Computed values

* Mg4SeTe3 in Cmmm: DFT (r2SCAN) mean atomic volume 24.8 Å³ per atom
* rhombohedral Ba3Cr2O8 in R-3m, #166: HSEsol mean atomic volume 15.1 Å³ per atom [observed: volume = 15.68 Å³/atom (296 K, diffraction)]